Simulation summary

α-Pt2Si(112)/rhombohedral Ni3S2(10-11) stack, lattice match 3
functional: r²SCAN+rVV10
work per unit area to separate the interface into two free surfaces: 1.72 J m-2
shortest nearest-neighbour distance across the interface: 2.25 Å
contact potential difference Φ(Pt2Si) − Φ(Ni3S2): 0.629 eV

Na2CaGeCl6 (space group R3), -2.25% biaxial strain in the (0001) plane, other dimensions held
functional: PBEsol
static ε_r: 10.3

ordered Cd0.5Hg0.5S0.5Se0.5(11-20) slab (space group P3m1), 6.3 Å slab
functional: HSE06
surface ionisation energy: 6.28 eV

As2 Ba1 Si1(211) slab (space group I-42d)
functional: r²SCAN+rVV10
E_surf: 0.76 J m-2

monoclinic K2TeCl6
functional: r²SCAN+rVV10
DOS effective mass m_d* of the conduction band: 1.1 mₑ
CB effective density of states at 300 K: 2.8e+19 per cm³
spacing of the two lowest CBs: 0.02 eV
m_h: 3.0 mₑ
m*_DOS,h: 3.9 mₑ
hole effective density of states (Nv) at 300 K: 1.9e+20 per cm³

B1 C4 Na1 O8 (space group Cmcm)
functional: r2SCAN
band-gap shift per unit pressure: -47.7 meV/GPa
calculated dE_g/d ln V: 0.91 eV
calculated direct-gap volume deformation potential a_V: 0.82 eV
incompressibility K: 19.1 GPa

Ag4 Al1 Au7 (space group P-3m1)
functional: r2SCAN
mean imaginary part of the interband dielectric function from 800 to 2500 nm: 33

Ni1 Sn1 Y1 (space group P-62m)
functional: r2SCAN
real relative permittivity (n² − k²) at 633 nm: -2.0
absorptive part ε_2 of the complex permittivity for 633 nm light: 22

Al2 Au1 Sr1 (space group Cmcm)
functional: r2SCAN
mean atoms-in-molecules (AIM) charge on Sr: 1.35 e
mean atoms-in-molecules (AIM) charge on Au: -3.30 e
mean atoms-in-molecules (AIM) charge on Al: 0.98 e

Ba1 Mg1 S2 (space group P4/nmm)
functional: r²SCAN+rVV10
E(VB) − E(VB−1): 0.00 eV

L12 ScPt3
functional: LDA
lattice parameter a: 3.922 Å
experiment: a = 3.958 Å (ordered Cu3Au type)

Ni1 Rh1 Zn2 (space group P4/mmm)
functional: MACE-MPA-0 (machine-learned potential)
G_Hill: 56.98 GPa
Young's modulus (Voigt–Reuss–Hill average): 152.0 GPa
second-order elastic constant C11: 249.3 GPa
second-order elastic constant C12: 70.27 GPa
second-order elastic constant C13: 141.1 GPa
second-order elastic constant C33: 171.8 GPa

bixbyite In2O3 (space group Ia-3), H_i-V_In
functional: HSE06
remark: the host may rearrange around v_In–H_i(+1)
binding energy (Fermi level in the middle of the gap, positive = bound): 1.30 eV

Nb3 Si2 Ti3 (space group R32)
functional: r2SCAN
magnetization: 0.093 T
degree of spin polarisation at the Fermi energy: 5 %

Au1 O4 Rb4 (space group I4/m)
functional: r2SCAN
magnetization M: 0.11 μ_B/atom

monoclinic HfO2 (space group P21/c), Mg_Hf-La_Hf
functional: r2SCAN
remark: the host may rearrange around La_Hf–Mg_Hf(-1)
metastable charge-state transition level (2−/−) referenced to the VBM: 0.97 eV

K2ZnSb(SH)S3 (space group P-1)
functional: r2SCAN
ratio of bulk modulus to shear modulus: 1.76
speed of sound (longitudinal): 3.63 km s⁻¹
shear wave velocity: 2.06 km s⁻¹
Debye sound velocity v_D: 2.29 km s⁻¹
Debye temperature θ_D: 234 K
minimum lattice thermal conductivity κ_min: 0.51 W m-1 K-1

ordered BeSiAs0.5P1.5 (space group C2)
functional: r2SCAN
remark: signs depend on the cell's orientation
r41 (electronic contribution): -0.75 pm/V
r52 (electronic contribution): -0.74 pm/V
r12 (electronic contribution): 0.83 pm/V
r61 (electronic contribution): 0.84 pm/V
r63 (electronic contribution): -0.73 pm/V
r43 (electronic contribution): -0.75 pm/V

Sc2VAsO8 (space group Amm2)
functional: HSE06+BSE
binding energy of the lowest zero-momentum exciton: 1.212 eV
E_opt (first bright exciton): 3.674 eV
BSE refractive index at 589 nm: 2.084

ordered Mg0.5Cd0.5Te (space group R3m)
functional: r²SCAN+SOC
valence-band spin splitting: 0.00 meV
conduction-electron spin splitting: 2 meV
CB spin-splitting coefficient α: 0.22 eV Å

ordered Mg0.75Cd0.25Te (space group P-4m2), Te_i
functional: r²SCAN+rVV10 with HSE06 band edges
number of unpaired electrons per defect of charge +2: 0.00
number of unpaired electrons per defect of charge +1: 1
number of unpaired electrons per defect of charge 0: 0.00

Ba3Cu2Zn2Sb4 (space group P-3m1)
functional: r²SCAN+rVV10
mean atoms-in-molecules (AIM) charge on Ba: 1.29 e
mean atoms-in-molecules (AIM) charge on Cu: -0.22 e
mean atoms-in-molecules (AIM) charge on Zn: 0.35 e
mean atoms-in-molecules (AIM) charge on Sb: -1.03 e

Mg3 O8 Sn1 Zn3 (space group C2/m), using the Mg3Zn3GeO8 cell parameters
functional: PBEsol
minimum optical phonon frequency ω_min at the Γ point (imaginary modes negative): 87.87 1/cm
mean high-frequency relative permittivity: 4.048
orientationally averaged refractive index in the long-wavelength limit: 2.012

15R-SiC (space group R3m), +2.25% shear strain between [11-20] and [1-100]
functional: r2SCAN
calculated energy band gap: 2.13 eV
experiment: unstrained SiC (15R, R3m): band gap 3.0 eV (indirect)

As2 Cu1 (space group Pca21), temperature: 600, bands: hse06, carriers: electrons, doping: 19
functional: strained cells' stresses (r²SCAN)
longitudinal elastic constant supplied to AMSET: 128 GPa

δ′-SrSiO3 (space group P21/c), electron transport
functional: HSE06+SOC
largest ratio of power factor to scattering time at 300 K: 2.7 ×10¹⁰ W/(m K² s)
largest ratio of power factor to scattering time at 600 K: 7.7 ×10¹⁰ W/(m K² s)
largest ratio of power factor to scattering time at 900 K: 14 ×10¹⁰ W/(m K² s)

C1 Ca2 Ir1 (space group P4/mmm)
functional: r2SCAN
volume: 24.9 Å3/atom

La3GdO (space group Pm-3m)
functional: r2SCAN
r2SCAN BTE mean free path Λ_50 at 50% thermal conductivity accumulation at 300 K: 29.0 nm
four-phonon scattering rate of heat-carrying phonons normalized to their total rate at 300 K (Boltzmann equation, r2SCAN functional): 17.0 %

Co1 Fe1 (space group P-3m1)
functional: PBEsol
magnetization M: 2.16 μ_B/atom
experiment: Co1 Fe1 (CsCl type (B2), Pm-3m): saturation moment per atom 2.35 μB (atomically ordered)

cubic SrTl(110)/orthorhombic NiSi(001) stack
functional: r²SCAN+rVV10
work per unit area to separate the interface into two free surfaces: 1.91 J m-2
shortest nearest-neighbour distance across the interface: 2.64 Å
contact potential difference Φ(SrTl) − Φ(NiSi): -1.49 eV

dolomite CaMgC2O6
functional: PET-OMat-S (machine-learned potential)
volume: 11.1 Å3/atom
experiment: volume 10.67 Å³/atom (297 K, diffraction)

Ga2 In1 Y6 (space group Immm)
functional: r2SCAN
g(E_F): 0.50 per eV per atom